Computed values

Calculations on intermetallic Ni₃Pd (P6₃/mmc) with PBEsol yield a lowest zone-center optical phonon frequency (negative if imaginary) of 98.31 cm⁻¹.
Calculations on zirconium monohydride (P4/nmm) with r2SCAN yield a crystal density of 5.79 g/cc, a cohesive energy E_c of 4.41 eV/atom and a DOS at the Fermi level of 0.556 per eV per atom.
Calculations on manganese monophosphide (P6̄m2) with r2SCAN yield a magnetic moment of 0.00 μB/atom. When MnP (Pnma) is measured, the saturation moment per atom is 0.6 μB.
Calculations on a sheet of TaWS4 (Cm) (1 layer) with PBE+D3(BJ) yield an E_f of -0.96 eV/atom.
Calculations on NaAgO₂ (sodium silver oxide) (P2₁/c) with r2SCAN yield a crystal density of 5.23 g/cc, a formation energy ΔE_cp relative to the most competing phases of 30 meV atom⁻¹ and a cohesive energy E_c of 3.17 eV/atom.
Calculations on LaCoO3 (Pm-3m) with r2SCAN+U yield a crystal density of 7.15 g/cc, a formation energy ΔE_cp relative to the most competing phases of 36 meV atom⁻¹ and a DOS at the Fermi level of 0.10 per eV per atom. As measured, LaCoO3 (R-3c) has a density of 7280 kg/m³ (298 K, from lattice constants).
With HISS, we obtain for Cs₂Cd₃Te₄ (cesium cadmium telluride) (P4₂/nnm) a theoretical bandgap energy E_g from HISS of 2.34 eV and a theoretical E_g^dir − E_g (HISS) of 0.00 eV. In the lab, Cs2Cd3Te4 (phase not stated) shows a band gap of 2.5 eV.
With r2SCAN, we obtain for CaNiGa₃Ge (calcium nickel gallium germanide) (I4mm) a crystal density of 6.01 g/cc, a formation energy ΔE_cp relative to the most competing phases of 75 meV atom⁻¹, a cohesive energy E_c of 3.61 eV/atom and a DOS at the Fermi level of 0.30 per eV per atom.
Calculations on NiAlF₅ (nickel aluminum fluoride) (Immm) with r2SCAN+U yield a maximum local magnetic moment of 1.75 μ_B, a magnetisation μ_0M of 0.00 T and an E(lowest non-FM order) − E(FM) of -4 meV per magnetic atom.
Calculations on AcNi₂As₂ (actinium nickel arsenide) (I4/mmm) with BEEF-vdW yield a theoretical VBM–CBM gap of 0.00 eV.
With HSE06, we obtain for BaTeI (P2₁/c) a theoretical minimum direct band gap of 1.71 eV.
With r2SCAN, we obtain for UNb2O7 (Cmcm) a volume of 13.0 Å3/atom. Experimentally, it has a volume of 12.96 Å³/atom (diffraction).
Calculations on Ta₃WC₂ (tantalum tungsten carbide) (P3m1) with PBE yield a density of states within about 0.2 eV of the Fermi energy of 0.298 states/eV per atom.
With r2SCAN+rVV10, we obtain for KAuMoO₄ (potassium gold molybdenum oxide) (C2/c) a crystal density of 5.13 g/cc, a formation energy ΔE_cp relative to the most competing phases of 114 meV atom⁻¹ and a cohesive energy E_c of 4.86 eV/atom.
Calculations on hexagonal palladium monotelluride (biaxial ε_∥ = -1.5%, (0001) plane) with WC yield a density of states within about 0.2 eV of the Fermi energy of 0.496 states/eV per atom and a mean carrier speed at the Fermi energy of 5.842 10⁵ m/s.
With PBEsol, we obtain for Ba2Bi2O2Se3 (C2/m) (-0.75% uniaxial strain along [010]) a longest Ba–X distance (X = first-shell neighbor) of 2.625 Å and an average transverse strain of 0.218 %.
Calculations on tantalum metal (Im3̄m) (biaxial ε_∥ = -0.75%, (001) plane) with PET-MAD-S 1.6 (machine-learned potential) yield a volume of 18.1 Å3/atom. Experiment gives unstrained Ta (Im-3m) a volume of 18.01 Å³/atom (diffraction).
With r2SCAN+rVV10, we obtain for Na₂AlBS₄ (C2) a crystal density of 2.29 g/cc and a cohesive energy E_c of 4.19 eV/atom.
Calculations on SrAs (P-62m) with r2SCAN+rVV10 yield a crystal density of 4.42 g/cc, a formation energy ΔE_cp relative to the most competing phases of -22 meV atom⁻¹ and a cohesive energy E_c of 3.80 eV/atom.
With SevenNet-l3i5 (machine-learned potential), we obtain for MgZn4O5 (R-3m) a lowest zone-center optical phonon frequency (negative if imaginary) of 72.21 cm⁻¹.
With r2SCAN+rVV10, we obtain for LaScGe (lanthanum scandium germanide) (I4/mmm) an E_f of -0.84 eV/atom.
With optB88-vdW, we obtain for a sheet of ScSbSe2Te (R3m) (2 layers) a cleavage energy of 0.45 J m⁻².
Calculations on Cs₂Mo₃O₉(SeO₃) (P6₃) with r2SCAN yield a magnetic moment of 0.00 μB/atom.
Calculations on Rb2ZnTiO4 (C2221) with HSE06 yield a theoretical minimum direct band gap of 5.31 eV.
With r2SCAN, we obtain for B1 lanthanum monosulphide a volume of 25.5 Å3/atom. As measured, it has a volume of 25.08 Å³/atom (diffraction).
Calculations on Cs₂Tl₅SbF₁₀ (P1) with r2SCAN+rVV10 yield a magnetic moment of 0.00 μB/atom.
With r2SCAN, we obtain for β-mercury(II) chromate a dimensionless Fröhlich parameter α (electrons) of 3.40, a binding energy of the large electron polaron of 145.1 meV, a dimensionless Fröhlich parameter α (holes) of 2.92, a large hole polaron binding energy of 119.6 meV, an average energy of the polar LO modes of 39 meV and a clamped-ion dielectric constant ε_∞ for polaron modeling of 4.67.
Calculations on Li₃Ni₄O₈ (lithium nickel oxide) (C2/m) with r2SCAN+U yield a crystal density of 4.84 g/cc and a formation energy ΔE_cp relative to the most competing phases of 19 meV atom⁻¹.
With r2SCAN+rVV10, we obtain for dipotassium tritelluride (Imma) a magnetic moment of 0.00 μB/atom.
With optB86b-vdW, we obtain for tin(IV) selenide (P3̄c1) a sliding energy barrier of 0.55 meV/Å^2 and a barrier height for layer gliding (at the higher-barrier gap where there are two) of 0.55 meV/Å^2.
With PBE, we obtain for galena (PbS) (Fm-3m) (+2.4% biaxial strain in the (001) plane) a strain energy E_s of 12.00 meV atom⁻¹ and an average of the two in-plane principal stresses (tension taken as positive) of 2.805 GPa.
With r2SCAN+rVV10, we obtain for Hg4SiSe6 (Cc) a magnetic moment of 0.00 μB/atom.